Simulation summary

[HSE06] Ag₂NiGaF₇ weberite: calculated Eg = 3.65 eV
[r²SCAN+rVV10] Sn₃Ge₆Si in R3m, #160: calculated Eg = 0.00 eV
[HLE17] Sc7BiO4Se8 in I4mm, on the lattice of Sc7BiO4S8: calculated Eg = 0.00 eV
[r²SCAN] Cu₃PSe₄ (copper selenophosphate) in I-42m, #121: calculated Eg = 0.28 eV; vs experiment: Cu3PSe4 (Pmn21): band gap 1.35 eV (optical band gap)
[LDA (VWN)] Si₇C in Pm, #6: calculated Eg = 0.00 eV
[GW (G₀W₀@r²SCAN)] GaSeI in C2/m, #12: calculated Eg = 2.66 eV
[PBEsol] Na₃AgBr₃I in Cm, #8: calculated Eg = 2.83 eV
[DD-RSH-CAM] ilmenite-type NaNbO3 in R-3: calculated Eg = 7.31 eV; vs experiment: NaNbO3 (Pbcm): optical gap 3.5 eV (at an unstated temperature, by electron energy-loss spectroscopy, on a polycrystal)